{"formula": "LaYB₄C₄", "sg": "P4/m, no. 83", "xc": "PBEsol, quasi-harmonic to first order, at constant pressure, with the electrons' part, if any", "molar heat capacity C_p at 300 K using the PBEsol functional [J/(mol K)]": 147}
{"formula": "ordered IrGe₀.₅Si₀.₅", "sg": "Pmc2₁, no. 26", "xc": "r²SCAN, harmonic", "upper-to-lower edge frequency ratio of the lowest phonon band gap (r2SCAN, 1 if no gap)": 1, "ZPVE (r²SCAN) [meV per atom]": 35.0, "DFT (r2SCAN) vibrational entropy at T = 298 K [J/(mol K)]": 65.6}
{"formula": "CaNi₂Si₂", "sg": "I4/mmm, no. 139", "xc": "PBEsol", "lowest optical-branch frequency at the BZ center (negative for an imaginary mode) [cm-1]": 141.0, "mean linear thermal expansivity at 300 K [×10⁻⁶ K⁻¹]": 11.76, "mean Gruneisen parameter ⟨γ⟩ (300 K)": 1.615, "heat capacity at 300 K under constant pressure [J/(mol K)]": 114.95, "entropy at 298.15 K [J/(mol K)]": 131.05}
{"formula": "LaNiO₃", "sg": "Pnma, no. 62", "case": "double counting: following, kelvin: 600", "xc": "PBEsol+DMFT at 600 K, paramagnetic", "gap in the paramagnetic DMFT spectral function [eV]": 0.0, "DMFT mass renormalization": 2.8, "DMFT Sommerfeld coefficient per mole of formula units [mJ/(mol K²)]": 11.3, "maximum single-axis long-lived local moment of the paramagnetic phase from DMFT [μ_B]": 0.6, "maximum root-mean-square z component of the instantaneous local moment in DMFT [μ_B]": 1.38, "experimental value": "LaNiO3 (R-3c): Sommerfeld coefficient = 11.7 mJ/(mol K²) (on a single crystal); LaNiO3 (phase not stated): band gap = 0 eV (metallic, no gap)"}
{"formula": "SrZnPF", "sg": "P4/nmm", "xc": "PBEsol", "lowest optical-branch frequency at the BZ center (negative for an imaginary mode) [cm-1]": 78.82, "mean linear thermal expansivity at 300 K [×10⁻⁶ K⁻¹]": 15.83, "mean Gruneisen parameter ⟨γ⟩ (300 K)": 1.429, "heat capacity at 300 K under constant pressure [J/(mol K)]": 93.80, "entropy at 298.15 K [J/(mol K)]": 122.12}
{"formula": "Ga₄PN₃", "sg": "P4̄3m, no. 215", "xc": "PET-OMAD-S (machine-learned potential)", "mean linear thermal expansivity at 300 K [×10⁻⁶ K⁻¹]": 5.811, "mean Gruneisen parameter ⟨γ⟩ (300 K)": 1.021, "heat capacity at 300 K under constant pressure [J/(mol K)]": 156.40, "entropy at 298.15 K [J/(mol K)]": 157.84}
{"formula": "Li₂LaIn", "sg": "Fm3̄m, no. 225", "xc": "PBEsol, harmonic", "top-to-bottom frequency ratio of the lowest-lying gap in the PBEsol phonon spectrum (1 when there is no gap)": 2.85, "zero-point vibrational energy calculated with PBEsol [meV per atom]": 36.3, "PBEsol vibrational entropy S_vib at 298 K [J/(mol K)]": 133.6}
{"formula": "SrGa₂Sn₄", "sg": "Cm, no. 8", "case": "element: Sr", "xc": "PET-MAD, harmonic (on a structure that the potential relaxed and DFT didn't)", "MLIP ratio of the top to the bottom of the first phonon gap (1 if gapless)": 1, "zero-point energy from a machine-learned potential [meV per atom]": 22.2, "MLIP vibrational entropy S_vib at 298 K [J/(mol K)]": 299.6, "lattice specific heat C_v at 298 K (harmonic phonons, ML potential) [J/(mol K)]": 168.7, "Sr-projected average phonon frequency ⟨ω⟩ (ML potential) [cm-1]": 78, "single-axis rms vibrational amplitude of strontium at 298 K with a machine learning interatomic potential [Å]": 0.140}
{"formula": "Na₃AlF₆ (sodium aluminum fluoride)", "sg": "R3, no. 146", "xc": "a learned potential, harmonic, on a structure that the potential relaxed and DFT didn't", "MLIP ratio of the top to the bottom of the first phonon gap (1 if gapless)": 1.06, "zero-point energy from a machine-learned potential [meV per atom]": 54.7, "MLIP vibrational entropy S_vib at 298 K [J/(mol K)]": 229, "experimental value": "Na3AlF6 (cryolite, monoclinic, P21/c): standard entropy = 238 J/(mol K) (298 K)"}
{"formula": "AlB2-type ZrB2", "sg": "P6/mmm", "case": "at 7.5 GPa", "xc": "PBEsol", "entropy at 298.15 K [J/(mol K)]": 33.54, "experimental value": "ZrB2 (P6/mmm) at ambient pressure: standard entropy = 35.9 J/(mol K) (298 K)"}
{"formula": "monoclinic zirconium dioxide (ZrO2)", "sg": "P2₁/c, no. 14", "xc": "PET-OMAD-S (machine-learned potential)", "lowest optical-branch frequency at the BZ center (negative for an imaginary mode) [cm-1]": 96.41, "mean linear thermal expansivity at 300 K [×10⁻⁶ K⁻¹]": 5.266, "mean Gruneisen parameter ⟨γ⟩ (300 K)": 0.768, "heat capacity at 300 K under constant pressure [J/(mol K)]": 57.27, "entropy at 298.15 K [J/(mol K)]": 51.30, "experimental value": "linear thermal expansion coefficient = 8 10⁻⁶/K (monoclinic, approximate), heat capacity = 56.1 J/(mol K) (baddeleyite, 298 K), standard entropy = 50.6 J/(mol K) (monoclinic, 298 K)"}
{"formula": "CaGeSe2", "sg": "R-3m", "xc": "PBEsol, harmonic", "top-to-bottom frequency ratio of the lowest-lying gap in the PBEsol phonon spectrum (1 when there is no gap)": 1, "zero-point vibrational energy calculated with PBEsol [meV per atom]": 23.4, "PBEsol vibrational entropy S_vib at 298 K [J/(mol K)]": 160.0}
{"formula": "layered LCO (LiCoO2)", "case": "P = 5 GPa", "xc": "PBEsol", "lowest optical-branch frequency at the BZ center (negative for an imaginary mode) [cm-1]": 278.2, "mean linear thermal expansivity at 300 K [×10⁻⁶ K⁻¹]": 9.444, "basal-plane linear expansion coefficient α_⊥ at 300 K [×10⁻⁶ K⁻¹]": 6.745, "linear thermal expansion coefficient parallel to the c axis at 300 K [×10⁻⁶ K⁻¹]": 14.84, "mean Gruneisen parameter ⟨γ⟩ (300 K)": 1.317, "heat capacity at 300 K under constant pressure [J/(mol K)]": 70.88, "experimental value": "LiCoO2 (R-3m) at ambient pressure: linear thermal expansion coefficient = 13 10⁻⁶/K (polycrystal, 95% dense, 323 to 673 K, dilatometry), heat capacity = 71.56 J/(mol K) (298.15 K, adiabatic calorimetry)"}
{"formula": "ScAg₂Al", "sg": "Fm3̄m, no. 225", "xc": "PBEsol", "lowest optical-branch frequency at the BZ center (negative for an imaginary mode) [cm-1]": 98.59, "mean linear thermal expansivity at 300 K [×10⁻⁶ K⁻¹]": 14.74, "mean Gruneisen parameter ⟨γ⟩ (300 K)": 2.062, "heat capacity at 300 K under constant pressure [J/(mol K)]": 98.28, "entropy at 298.15 K [J/(mol K)]": 150.12}
{"formula": "ThRe₂Si₂", "sg": "Imma, no. 74", "xc": "PET-OMat, quasi-harmonic to first order, at constant pressure (on a structure that the potential relaxed and DFT didn't)", "C_p at 300 K (MLIP) [J/(mol K)]": 114.5}
{"formula": "CsAgI₂", "sg": "I4̄m2, no. 119", "case": "temperature: 300", "xc": "PET-MAD, anharmonic (SCPH), at 300 K (on a structure that the potential relaxed and DFT didn't)", "MLIP-based SCPH volume V at T = 300 K [Å³ per atom]": 42.61, "vibrational entropy at 300 K from SCPH with a machine-learning potential [J/(mol K)]": 232.4}
{"formula": "Cu2SeS", "sg": "P3m1", "xc": "PET-MAD, harmonic (on a structure that the potential relaxed and DFT didn't)", "MLIP ratio of the top to the bottom of the first phonon gap (1 if gapless)": 1.09, "zero-point energy from a machine-learned potential [meV per atom]": 33.6, "MLIP vibrational entropy S_vib at 298 K [J/(mol K)]": 133.2, "lattice specific heat C_v at 298 K (harmonic phonons, ML potential) [J/(mol K)]": 92.4}
{"formula": "wurtzite SiGe", "sg": "P63mc", "xc": "PBEsol", "lowest optical-branch frequency at the BZ center (negative for an imaginary mode) [cm-1]": 69.71, "mean linear thermal expansivity at 300 K [×10⁻⁶ K⁻¹]": 3.846, "basal-plane linear expansion coefficient α_⊥ at 300 K [×10⁻⁶ K⁻¹]": 3.633, "linear thermal expansion coefficient parallel to the c axis at 300 K [×10⁻⁶ K⁻¹]": 4.271, "mean Gruneisen parameter ⟨γ⟩ (300 K)": 0.554, "heat capacity at 300 K under constant pressure [J/(mol K)]": 43.18}
{"formula": "Ti₂TaH₂", "sg": "I4/mmm, no. 139", "case": "element: Ta", "xc": "PET-OMAD, harmonic (on a structure that the potential relaxed and DFT didn't)", "MLIP ratio of the top to the bottom of the first phonon gap (1 if gapless)": 3.56, "zero-point energy from a machine-learned potential [meV per atom]": 111.6, "MLIP vibrational entropy S_vib at 298 K [J/(mol K)]": 101.0, "lattice specific heat C_v at 298 K (harmonic phonons, ML potential) [J/(mol K)]": 74.5, "Ta-projected average phonon frequency ⟨ω⟩ (ML potential) [cm-1]": 110}
{"formula": "Mg₂Zn₂Mo₅N₉", "sg": "P6̄m2, no. 187", "xc": "PBEsol, quasi-harmonic to first order, at constant pressure, with the electrons' part, if any", "molar heat capacity C_p at 300 K using the PBEsol functional [J/(mol K)]": 328}
{"formula": "θ-Al2Cu", "sg": "I4/mcm", "xc": "PBEsol", "entropy at 298.15 K [J/(mol K)]": 84.42}
{"formula": "tetragonal thallium indium ditelluride (TlInTe2)", "sg": "I4/mcm, no. 140", "case": "element: Tl", "xc": "PBEsol, harmonic", "top-to-bottom frequency ratio of the lowest-lying gap in the PBEsol phonon spectrum (1 when there is no gap)": 1.18, "zero-point vibrational energy calculated with PBEsol [meV per atom]": 14.9, "PBEsol vibrational entropy S_vib at 298 K [J/(mol K)]": 215.2, "harmonic lattice specific heat at 298 K computed with the PBEsol functional [J/(mol K)]": 98.0, "PBEsol thallium phonon band center [cm-1]": 37, "one-dimensional root mean square displacement of thallium atoms at 298 K (PBEsol) [Å]": 0.196}
{"formula": "NbSiSb", "sg": "P4/nmm", "case": "element: Sb", "xc": "r²SCAN, harmonic", "upper-to-lower edge frequency ratio of the lowest phonon band gap (r2SCAN, 1 if no gap)": 1, "ZPVE (r²SCAN) [meV per atom]": 41.1, "DFT (r2SCAN) vibrational entropy at T = 298 K [J/(mol K)]": 80.1, "constant-volume heat capacity at 298 K (r2SCAN, harmonic approximation) [J/(mol K)]": 67.5, "centroid of the Sb-projected phonon DOS calculated with r2SCAN [cm-1]": 147, "one-dimensional root-mean-square displacement of antimony at 298 K from r2SCAN [Å]": 0.062}
{"formula": "anticotunnite magnesium germanide (Mg2Ge)", "case": "element: Ge", "xc": "r²SCAN, harmonic", "upper-to-lower edge frequency ratio of the lowest phonon band gap (r2SCAN, 1 if no gap)": 1, "ZPVE (r²SCAN) [meV per atom]": 33.1, "DFT (r2SCAN) vibrational entropy at T = 298 K [J/(mol K)]": 95.7, "centroid of the Ge-projected phonon DOS calculated with r2SCAN [cm-1]": 134, "mean force constant of Ge (r2SCAN) [N/m]": 91, "one-dimensional root-mean-square displacement of germanium at 0 K from r2SCAN [Å]": 0.0458, "experimental value": "Mg2Ge (Fm-3m): standard entropy = 20.67 cal/(mol K) (298 K)"}
{"formula": "Ti₆SbTe", "sg": "Pm3̄, no. 200", "xc": "PET-OMAD, quasi-harmonic to first order, at constant pressure (on a structure that the potential relaxed and DFT didn't)", "C_p at 300 K (MLIP) [J/(mol K)]": 191.2}
{"formula": "Li₂Ni₂TiO₅", "sg": "P1̄, no. 2", "xc": "harmonic phonons (r²SCAN+U, with PBEsol+U's Born charges)", "S_vib (298 K, r2SCAN+U) [J/(mol K)]": 169, "r2SCAN+U frequency of the lowest cell-doubling zone-boundary phonon (imaginary modes listed as negative) [cm-1]": 79, "ratio of upper to lower edge of the lowest phonon band gap (r2SCAN+U, 1 if no gap)": 1, "highest Γ-point phonon frequency without LO-TO splitting (r2SCAN+U) [cm-1]": 658, "lowest phonon frequency ω_min in r2SCAN+U (negative if imaginary, otherwise set to 0) [cm-1]": 0, "softest zone-centre optic mode frequency (r²SCAN+U, negative when imaginary) [cm-1]": 153}
{"formula": "ordered Mg₀.₅Cd₀.₅Te", "sg": "Cm, no. 8", "xc": "PBEsol", "mean linear thermal expansivity at 300 K [×10⁻⁶ K⁻¹]": 2.990, "mean Gruneisen parameter ⟨γ⟩ (300 K)": 0.295, "heat capacity at 300 K under constant pressure [J/(mol K)]": 47.88, "entropy at 298.15 K [J/(mol K)]": 87.20}
{"formula": "half-Heusler ZrPtSn", "xc": "PET-OMAD, quasi-harmonic to first order, at constant pressure (on a structure that the potential relaxed and DFT didn't)", "C_p at 300 K (MLIP) [J/(mol K)]": 72.6}
{"formula": "Rb₂LiYP₂", "sg": "P4̄m2, no. 115", "xc": "PBEsol, harmonic, at constant volume", "harmonic lattice specific heat at 298 K computed with the PBEsol functional [J/(mol K)]": 139.2}
{"formula": "zinc-blende beryllium sulphide (BeS)", "xc": "PBEsol, quasi-harmonic to first order, at constant pressure, with the electrons' part, if any", "molar heat capacity C_p at 300 K using the PBEsol functional [J/(mol K)]": 36.4, "experimental value": "heat capacity = 34 J/(mol K) (298 K)"}
{"formula": "Cu₂As", "sg": "P4/nmm, no. 129", "xc": "PET-OMAD-S (machine-learned potential)", "lowest optical-branch frequency at the BZ center (negative for an imaginary mode) [cm-1]": 71.52, "mean linear thermal expansivity at 300 K [×10⁻⁶ K⁻¹]": 18.20, "mean Gruneisen parameter ⟨γ⟩ (300 K)": 2.153, "heat capacity at 300 K under constant pressure [J/(mol K)]": 74.52, "entropy at 298.15 K [J/(mol K)]": 115.68}
{"formula": "Cs₂TeO₃ (cesium tellurite)", "sg": "P31m, no. 157", "xc": "PBEsol, harmonic", "top-to-bottom frequency ratio of the lowest-lying gap in the PBEsol phonon spectrum (1 when there is no gap)": 1.7, "zero-point vibrational energy calculated with PBEsol [meV per atom]": 38.8, "PBEsol vibrational entropy S_vib at 298 K [J/(mol K)]": 235.8}